Bi4Se2S in R-3m, #166; r²SCAN+rVV10; bulk modulus K 38 GPa
delta-TaN in Fm-3m; SCAN; cell volume per atom 10.5 Å³ per atom [experimental value: TaN (P6/mmm): volume 11.28 Å³/atom (diffraction)]
Sr2SnSe3 in P-3m1, #164; r²SCAN+rVV10; ab-plane effective electron mass 0.23 m_0; electron effective mass me* along the c direction 0.94 m_0
Sc5MgRh4 in P4/mmm, #123; DFT-r2SCAN; avg. Bader charge (Sc) 1.49 e; avg. Bader charge (Rh) -1.82 e
BaZn2BeO4 in I-42m, #121; DFT-r2SCAN; LTC in the direction of easiest heat flow at room temperature from the phonon Boltzmann equation at the r2SCAN level 5.55 W/mK
FeB-type MnB in Pnma; MS2; unit cell dimension a 5.504 angstrom; b-axis length 2.944 angstrom; unit-cell edge length c 4.069 angstrom [experimental value: a = 5.563, b = 2.977, c = 4.147 Å (300 K, diffraction, on the paper's own axes)]
BAs, Co migration by the interstitial mechanism, zinc-blende, charge 0, unpaired electrons: 1; RPA+ on HSE06's orbitals (remark: this method missed its lab check); migration energy for three-dimensional diffusion 1.46 eV
ScFe4Co3 in P4/mmm, #123; DFT-r2SCAN; modulus of elasticity in shear 100 GPa; modulus of elasticity 247 GPa
SrTaO2N in Ima2, #46; DFT-r2SCAN; hull distance 0.0 meV atom⁻¹; atomization energy per atom 6.72 eV atom⁻¹; ρ_calc 7.98 g cm⁻³; E_form (SOC) -2.672 eV atom⁻¹
Ca3CoIn3Sn2 in P-62m, #189; DFT-r2SCAN (remark: With all its spins parallel, the crystal lies 80 meV per spin above this order in r2SCAN, which is far less than in the model. So its spins don't follow the model, and none of these values can be relied on); average Co spin magnetic moment within the atomic sphere 1.37 μB
CsNa8B21O36 in I-4, #82, O vacancy, site 8g at 0.1 0.79 0.96; DD-RSH-CAM (remark: further charges may be stable); transition level (2+/0) above Ev 6.33 eV; transition level (2+/0) below Ec 3.31 eV
In17Al18BP36 in Pm, #6; r²SCANh; calculated energy band gap 2.32 eV
C15H13ClN2O2S in P-1, #2, H vacancy, site 2i at 0.37 0.48 0.38, in equilibrium with the phases into which the crystal would decompose; r²SCAN+rVV10 with HSE06 band edges (remark: further charges may be stable); midgap formation energy 1.58 eV
In2AsP in P-4m2, Sn on In's site, in the growth that favours it most; r²SCAN+rVV10 with HSE06 band edges; E_form at the VBM (q = +1) -0.58 eV; E_form at the VBM (q = 0) 0.30 eV
MgPd6Cu5 in Cmmm; DFT-r2SCAN; real part of the relative permittivity at 633 nm -8.6; imaginary part of the dielectric function at 633 nm 20
RbTiTe2 in R-3m, double counting: fixed, bands: r2scan, kelvin: 600; r²SCAN+DMFT at 600 K with a fixed double counting; proportion of states on the magnetic ions at the poorer edge of the DMFT band gap, defined as 0 if the gap is absent or set by a broad band 0.00 %